Computed values

DFT (PBEsol) predicts that Ba₂Fe₃CdAs₄ [P4/nmm, tetragonal] has a cell volume per atom of 20.1 A^3/atom.
r2SCAN meta-GGA predicts that YScF₆ [Fm3̄m, cubic] has a cell volume per atom of 18.4 A^3/atom.
r2SCAN meta-GGA gives Zr₃Ni₂Pt₂As₄ [Pm, monoclinic] a cell volume per atom of 17.2 A^3/atom.
r2SCAN meta-GGA predicts that a substitutionally disordered alloy of (TiₓZr₁₋ₓ)₂S (x = 0.25) [Pnnm, orthorhombic] has a cell volume per atom of 17.7 A^3/atom.
rMS-RPBEl predicts that elemental tantalum (Ta) [Im3̄m, cubic] has a cell volume per atom of 17.8 A^3/atom. In experiments on it, the volume is 18.01 Å³/atom (diffraction).
DFT-LDA predicts that RuAuP [F4̄3m, cubic] has a cell volume per atom of 14.9 A^3/atom.
r2SCAN meta-GGA predicts that Ca3N2 [P-3m1] has a cell volume per atom of 17.1 A^3/atom.
HSE06 hybrid DFT gives MgV2O4 [Cmcm] (remark: not the ground state; doubtful) a cell volume per atom of 9.7 A^3/atom. Measurements on MgV2O4 (Fd-3m) find a volume of 10.66 Å³/atom (diffraction).
r2SCAN meta-GGA gives calcite-type indium(III) borate a cell volume per atom of 10.5 A^3/atom. Measurements on InBO3 (R-3c) find a volume of 10.36 Å³/atom (296 K, diffraction).
r2SCAN+U gives Cd₄Zn₇CoMo₁₂O₄₈ [P1, triclinic] a cell volume per atom of 14.1 A^3/atom.
r2SCAN+U+rVV10 gives Cs₂CdMnCl₆ [Fm3̄m, cubic] a cell volume per atom of 27.3 A^3/atom.
r2SCAN+U predicts that EuCuW₂O₈ [P1̄, triclinic] has a cell volume per atom of 13.2 A^3/atom.
HSE06 hybrid DFT gives SiSn [P3m1, trigonal] a cell volume per atom of 27.1 A^3/atom.
r2SCAN+U gives Ca₃YbVO₅ [Cm, monoclinic] a cell volume per atom of 13.0 A^3/atom.
r2SCAN meta-GGA gives La₃Mg₃PtIn₂ [P6̄2m, hexagonal] a cell volume per atom of 27.1 A^3/atom.
r2SCAN meta-GGA predicts that ScNiRuZn [Pmmm, orthorhombic] has a cell volume per atom of 14.0 A^3/atom.
r2SCAN meta-GGA predicts that Ca₅Zn₄Ge [P4/mmm, tetragonal] has a cell volume per atom of 24.2 A^3/atom.
mBEEF gives TiSi2-type RuAl₂ (P = 3 GPa) a cell volume per atom of 13.4 A^3/atom.
BEEF-vdW predicts that LiPd₂Sn [Fm3̄m, cubic] has a cell volume per atom of 16.3 A^3/atom. Experimentally, LiPd2Sn (Fm-3m) has a volume of 15.36 Å³/atom (diffraction).
r2SCAN meta-GGA predicts that In₂GaP₃ [I4̄m2, tetragonal] has a cell volume per atom of 23.8 A^3/atom.
r2SCAN meta-GGA gives Co2Sn2Ge [Cmcm] a cell volume per atom of 18.0 A^3/atom.
SevenNet-0 (machine-learned potential) gives Na₅Sn₂ [R3̄m, rhombohedral] a cell volume per atom of 27.8 A^3/atom.
MACE-MPA-0 (machine-learned potential) predicts that SrCa₃Pd₄ [P4/mmm, tetragonal] has a cell volume per atom of 22.9 A^3/atom.
r2SCAN+rVV10 gives Ca2As2Te [I4/mmm] a cell volume per atom of 25.3 A^3/atom.